Computed values

CdZnCuMgSe4 [I-4] (P = 6 GPa) was studied in r2SCAN+D4, where its density of states within about 0.2 eV of the Fermi energy equals 0.587 states/eV per atom. Within PBEsol, Cu2Sb-type MnAlGe [P4/nmm] (+1% uniaxial strain along [001]) is found to have a density of states within about 0.2 eV of the Fermi energy of 0.561 states/eV per atom, an electron spin polarization in an energy window around EF of -36.52 %, a maximum local spin moment of 1.859 μ_B, an elastic strain energy of 1.009 meV atom⁻¹ and a uniaxial tensile stress (negative in compression) of 2.238 GPa. When unstrained MnAlGe (P4/nmm) is measured, the ordered moment is 1.4 μB (powder, for Mn, neutron diffraction). A (0 1 0) slab of Cu5Ag [Cmmm] (5.5 Å thick) was studied in BEEF-vdW, where its density of states within about 0.2 eV of the Fermi energy equals 0.324 states/eV per atom. Within rVV10, Ti2SiPTe2 [P-4m2] is found to have a density of states within about 0.2 eV of the Fermi energy of 0.352 states/eV per atom, a VRH shear modulus G of 31.54 GPa, a polycrystalline Young's modulus (Hill) of 78.62 GPa, a c11 of 161.2 GPa, a c12 of 37.14 GPa and a c13 of 20.73 GPa. A sheet of Ta2CSeTe (two monolayers in the same orientation, tellurium above tantalum) was studied in rev-vdW-DF2, where its density of states within about 0.2 eV of the Fermi energy equals 0.179 states/eV per atom. Cu3Ti2 [P4/nmm] ((001) plane strained biaxially by +1.2%) was studied in PBEsol, where its density of states within about 0.2 eV of the Fermi energy equals 0.486 states/eV per atom, its electron spin polarization in an energy window around EF equals -1.81 %, its maximum local spin moment equals 0.232 μ_B, its elastic strain energy equals 2.804 meV atom⁻¹ and its mean biaxial stress (tension positive) equals 2.765 GPa. ZnCa2Sb2 [C2/m] ((010) plane strained biaxially by -1%) was studied in PBEsol, where its density of states within about 0.2 eV of the Fermi energy equals 0.185 states/eV per atom, its elastic strain energy equals 1.432 meV atom⁻¹ and its mean biaxial stress (tension positive) equals -0.859 GPa. Within r2SCAN, a (0 0 1) slab of CuZr2Ge4 [Cmcm] (9.4 Å thick) is found to have a density of states within about 0.2 eV of the Fermi energy of 0.456 states/eV per atom. Within vdW-DF-cx, AgV3 [Cmmm] is found to have a density of states within about 0.2 eV of the Fermi energy of 1.097 states/eV per atom and an average Fermi velocity of 2.766 10⁵ m/s. Within PBEsol, Sc3GaO [Pm-3m] is found to have a density of states within about 0.2 eV of the Fermi energy of 0.577 states/eV per atom. La2C [P-3m1] (same cell size and shape as Y2C) was studied in PBEsol, where its density of states within about 0.2 eV of the Fermi energy equals 0.611 states/eV per atom, its average Fermi velocity equals 3.207 10⁵ m/s, its ħω_p (directional average) equals 2.946 eV, its ωp (basal plane) equals 2.818 eV, its ħω_p,c equals 3.185 eV and its bulk resistivity × MFP, directional mean equals 22.32 10⁻¹⁶ Ω m². Within PBEsol, a (0 1 0) slab of Y6P5As [C2/m] (17.9 Å thick) is found to have a density of states within about 0.2 eV of the Fermi energy of 0.186 states/eV per atom. Within PBEsol, ordered W0.6Mo0.4Ru [P4/mmm] (same cell size and shape as Nb3Mo2Ru5) is found to have a density of states within about 0.2 eV of the Fermi energy of 1.008 states/eV per atom. Within LDA, TaN2F4 [P-1] (remark: doubtful: the cell's symmetry or starting geometry may have kept it from a lower structure) is found to have a density of states within about 0.2 eV of the Fermi energy of 0.677 states/eV per atom. A (1 0 1) slab of epsilon-dititanium nitride (7.7 Å thick) was studied in PBEsol, where its density of states within about 0.2 eV of the Fermi energy equals 1.118 states/eV per atom. Within r2SCAN, a (100) film of NiAgZn4 (about 13 Å thick ({001} on the underlying tetragonal axes)) is found to have a density of states within about 0.2 eV of the Fermi energy of 0.296 states/eV per atom.